First-principles data

Q: What does SevenNet-l3i5 (machine-learned potential) give for NaGaGe (space group P6_3/mmc) (remark: without LO-TO splitting)?
A: The highest zone-center phonon frequency is 246 cm-1.

Task: estimate the r2SCAN result for Cu2AlGaS4 (space group I-4) (remark: without LO-TO splitting).
Answer: highest zone-center phonon frequency 437 cm-1

Q: What does rVV10 give for Zr4P2Se3S (space group Pm) (remark: without LO-TO splitting)?
A: The highest zone-center phonon frequency is 359 cm-1.

Q: What does HSE06 give for BaPdCuGa (space group R3m) (remark: without LO-TO splitting)?
A: The highest zone-center phonon frequency is 190 cm-1.

Q: What does PBEsol give for LiPtGa (space group P6_3/mmc) (keeping the ZrPtGa lattice) (remark: without LO-TO splitting)?
A: The highest zone-center phonon frequency is 332 cm-1.

Task: estimate the r2SCAN+U result for Mn(AsF6)2 (space group I-42d) (remark: without LO-TO splitting).
Answer: highest zone-center phonon frequency 764 cm-1

Q: What does HSEsol give for Mg2Ta2O7 (space group C2/m) (remark: without LO-TO splitting)?
A: The highest zone-center phonon frequency is 980 cm-1.

In experiments on unstrained Ge (diamond type, Fd-3m), the highest zone-centre phonon is 301 cm⁻¹ (Raman scattering).
Task: estimate the PBEsol result for 4H-germanium (space group P6_3/mmc) (strained +4.5% in shear between [0001] and [11-20]) (remark: without LO-TO splitting).
Answer: highest zone-center phonon frequency 287 cm-1

Task: estimate the PBEsol result for Pb2STe (space group R-3m) (remark: without LO-TO splitting).
Answer: highest zone-center phonon frequency 212 cm-1

Task: estimate the r2SCAN result for CsLaO2 (space group P6_3/mmc) (remark: without LO-TO splitting).
Answer: highest zone-center phonon frequency 431 cm-1

Q: What does r2SCAN+D3(BJ) give for GeH3Cl (space group Cmc21) (at 3 GPa) (remark: without LO-TO splitting)?
A: The highest zone-center phonon frequency is 2282 cm-1.

Task: estimate the PBEsol result for Pd2NiIn4 (space group R-3m) (remark: without LO-TO splitting).
Answer: highest zone-center phonon frequency 208 cm-1

Task: estimate the r2SCAN result for ilmenite zinc metastannate (under uniaxial strain of +2.4% in the [0001] direction) (remark: without LO-TO splitting).
Answer: highest zone-center phonon frequency 625 cm-1

Experiment gives TaP (I41md) a highest zone-centre phonon of 410.9 cm⁻¹ (non-centrosymmetric body-centred tetragonal (NbAs type), single crystal, 300 K, polarized micro-Raman).
Task: estimate the r2SCAN result for tantalum phosphide (space group I4_1md) (remark: without LO-TO splitting).
Answer: highest zone-center phonon frequency 412 cm-1

Measurements on unstrained CuInO2 (3-layer polytype, R-3m) find a highest zone-centre phonon of 678 cm⁻¹ (powder, Raman).
Task: estimate the SOGGA result for delafossite copper indium oxide (strained +1.2% in shear between [0001] and [1-100]) (remark: without LO-TO splitting).
Answer: highest zone-center phonon frequency 658 cm-1

Q: What does PBEsol give for PbSi5 (space group C2/m) (remark: without LO-TO splitting)?
A: The highest zone-center phonon frequency is 490 cm-1.

Task: estimate the rVV10 result for ZrTi2Se6 (space group P-3m1) (under uniaxial strain of -1.2% in the [1-100] direction) (remark: without LO-TO splitting).
Answer: highest zone-center phonon frequency 277 cm-1

Task: estimate the PBEsol result for WMoSi2C4 (space group P3m1) (under uniaxial strain of +1% in the [0001] direction) (remark: without LO-TO splitting).
Answer: highest zone-center phonon frequency 803 cm-1

Q: What does MACE-MPA-0 (machine-learned potential) give for ZrAu2Al (space group P6_3/mmc) (remark: without LO-TO splitting)?
A: The highest zone-center phonon frequency is 264 cm-1.

Task: estimate the r2SCAN+U result for K2FeP2O7 (space group P-42_1m) (remark: without LO-TO splitting).
Answer: highest zone-center phonon frequency 1185 cm-1

Q: What does PBEsol give for TiVCo2Sb2 (space group P-4m2) (remark: without LO-TO splitting)?
A: The highest zone-center phonon frequency is 272 cm-1.

Task: estimate the r2SCAN result for BaMg2Ge2 (space group I4/mmm) (remark: without LO-TO splitting).
Answer: highest zone-center phonon frequency 271 cm-1

Task: estimate the PBEsol result for NbRh3 (space group Pm-3m) (-2% biaxial strain parallel to (111)) (remark: without LO-TO splitting).
Answer: highest zone-center phonon frequency 257 cm-1

Task: estimate the r2SCAN result for Mg3Ta2O8 (space group I4_1/a) (remark: without LO-TO splitting).
Answer: highest zone-center phonon frequency 891 cm-1